DFT results

TiVRu$_{2}$ (space group P4/mmm, No. 123) / PET-OMAD-S (machine-learned potential) / coefficient of linear expansion at 300 K averaged over the three principal axes: 8.019 ×10⁻⁶ K⁻¹ / heat-capacity-weighted average of the mode Grüneisen parameters at 300 K: 1.959 / heat capacity at 300 K under constant pressure: 93.64 J/(mol K) / third-law entropy at 298.15 K: 114.04 J/(mol K)
FeTi (space group R-3m, No. 166) / PET-OMAD-S (machine-learned potential) / coefficient of linear expansion at 300 K averaged over the three principal axes: 9.084 ×10⁻⁶ K⁻¹ / heat-capacity-weighted average of the mode Grüneisen parameters at 300 K: 1.680 / heat capacity at 300 K under constant pressure: 45.62 J/(mol K) / third-law entropy at 298.15 K: 49.86 J/(mol K) [measured: FeTi (Pm-3m): heat capacity 46.75 J/(mol K) (298 K), standard entropy 52.72 J/(mol K) (298 K)]
CoGa (space group R-3m, No. 166) / r²SCAN / coefficient of linear expansion at 300 K averaged over the three principal axes: 11.34 ×10⁻⁶ K⁻¹ / heat-capacity-weighted average of the mode Grüneisen parameters at 300 K: 2.031 / heat capacity at 300 K under constant pressure: 47.78 J/(mol K) / third-law entropy at 298.15 K: 57.52 J/(mol K)
rocksalt GaN (space group Fm-3m, No. 225) / PET-OMAD-S (machine-learned potential) / coefficient of linear expansion at 300 K averaged over the three principal axes: 12.08 ×10⁻⁶ K⁻¹ / heat-capacity-weighted average of the mode Grüneisen parameters at 300 K: 2.480 / heat capacity at 300 K under constant pressure: 40.94 J/(mol K) / third-law entropy at 298.15 K: 38.82 J/(mol K) [measured: GaN (P63mc): heat capacity 35.2 J/(mol K), standard entropy 36.5 J/(mol K) (powder, 298 K, heat-capacity calorimetry); GaN (hexagonal, P63mc): linear thermal expansion coefficient 5.59 10⁻⁶/K (used for in-plane mismatch)]
Se (space group C2, No. 5) / GGA-PBEsol / coefficient of linear expansion at 300 K averaged over the three principal axes: 25.36 ×10⁻⁶ K⁻¹ / heat capacity at 300 K under constant pressure: 24.63 J/(mol K) / third-law entropy at 298.15 K: 40.67 J/(mol K) [measured: Se (black): standard entropy 42.44 J/(mol K) (298 K); Se (grey, P3121): heat capacity 25.3 J/(mol K) (298 K); Se (phase not stated): linear thermal expansion coefficient 37 10⁻⁶/K (mean up to 100 C)]
ordered Si$_{0.5}$Ge$_{0.5}$C (space group P-4m2, No. 115) / r²SCAN / coefficient of linear expansion at 300 K averaged over the three principal axes: 2.842 ×10⁻⁶ K⁻¹ / heat-capacity-weighted average of the mode Grüneisen parameters at 300 K: 0.802 / heat capacity at 300 K under constant pressure: 29.70 J/(mol K) / third-law entropy at 298.15 K: 21.96 J/(mol K)
Ga4PN3 (space group Cm) / GGA-PBEsol / coefficient of linear expansion at 300 K averaged over the three principal axes: 4.814 ×10⁻⁶ K⁻¹ / heat-capacity-weighted average of the mode Grüneisen parameters at 300 K: 0.845 / heat capacity at 300 K under constant pressure: 155.92 J/(mol K) / third-law entropy at 298.15 K: 159.60 J/(mol K)
rocksalt BaTe / GGA-PBEsol / coefficient of linear expansion at 300 K averaged over the three principal axes: 14.70 ×10⁻⁶ K⁻¹ / heat-capacity-weighted average of the mode Grüneisen parameters at 300 K: 1.455 / heat capacity at 300 K under constant pressure: 50.18 J/(mol K) / third-law entropy at 298.15 K: 100.06 J/(mol K) [measured: standard entropy 99.6 J/(mol K) (298 K)]
Pd$_{2}$SO (space group Fmmm, No. 69) / GGA-PBEsol / coefficient of linear expansion at 300 K averaged over the three principal axes: 4.847 ×10⁻⁶ K⁻¹ / heat-capacity-weighted average of the mode Grüneisen parameters at 300 K: 0.758 / heat capacity at 300 K under constant pressure: 85.00 J/(mol K) / third-law entropy at 298.15 K: 102.08 J/(mol K)
ZnO (space group F-43m, No. 216) / GGA-PBEsol / coefficient of linear expansion at 300 K averaged over the three principal axes: 3.492 ×10⁻⁶ K⁻¹ / heat-capacity-weighted average of the mode Grüneisen parameters at 300 K: 0.541 / heat capacity at 300 K under constant pressure: 40.24 J/(mol K) / third-law entropy at 298.15 K: 45.10 J/(mol K) [measured: ZnO (P63mc): linear thermal expansion coefficient 4 10⁻⁶/K (average coefficient), standard entropy 43.64 J/(mol K) (single crystal, 298.15 K, calorimetry); ZnO (wurtzite, P63mc): Grüneisen parameter 0.806 (single crystal, 293 K, ultrasonic pulse); ZnO (zincite, P63mc): heat capacity 40.25 J/(mol K) (298 K)]
RuSn (space group Pm-3m, No. 221) / PET-OMAD-S (machine-learned potential) / coefficient of linear expansion at 300 K averaged over the three principal axes: 10.56 ×10⁻⁶ K⁻¹ / heat-capacity-weighted average of the mode Grüneisen parameters at 300 K: 2.275 / heat capacity at 300 K under constant pressure: 48.72 J/(mol K) / third-law entropy at 298.15 K: 69.60 J/(mol K)
A15 V$_{3}$Au / PET-OMAD-S (machine-learned potential) / coefficient of linear expansion at 300 K averaged over the three principal axes: 8.527 ×10⁻⁶ K⁻¹ / heat-capacity-weighted average of the mode Grüneisen parameters at 300 K: 1.789 / heat capacity at 300 K under constant pressure: 94.60 J/(mol K) / third-law entropy at 298.15 K: 123.72 J/(mol K)
rocksalt SnP (space group Fm-3m, No. 225) / GGA-PBEsol / coefficient of linear expansion at 300 K averaged over the three principal axes: 14.87 ×10⁻⁶ K⁻¹ / heat-capacity-weighted average of the mode Grüneisen parameters at 300 K: 1.966 / heat capacity at 300 K under constant pressure: 49.06 J/(mol K) / third-law entropy at 298.15 K: 70.88 J/(mol K)
RuPdAl2 (space group P4/mmm) / PET-OMAD-S (machine-learned potential) / coefficient of linear expansion at 300 K averaged over the three principal axes: 9.630 ×10⁻⁶ K⁻¹ / heat-capacity-weighted average of the mode Grüneisen parameters at 300 K: 1.909 / heat capacity at 300 K under constant pressure: 91.00 J/(mol K) / third-law entropy at 298.15 K: 103.52 J/(mol K)
ilmenite-type MgSnO3 (space group R-3) / GGA-PBEsol / coefficient of linear expansion at 300 K averaged over the three principal axes: 7.632 ×10⁻⁶ K⁻¹ / heat-capacity-weighted average of the mode Grüneisen parameters at 300 K: 1.242 / heat capacity at 300 K under constant pressure: 95.40 J/(mol K) / third-law entropy at 298.15 K: 83.55 J/(mol K)
ordered LaSb$_{0.5}$As$_{0.5}$ (space group P4/mmm, No. 123) / GGA-PBEsol / coefficient of linear expansion at 300 K averaged over the three principal axes: 10.70 ×10⁻⁶ K⁻¹ / heat-capacity-weighted average of the mode Grüneisen parameters at 300 K: 1.565 / heat capacity at 300 K under constant pressure: 49.30 J/(mol K) / third-law entropy at 298.15 K: 83.02 J/(mol K)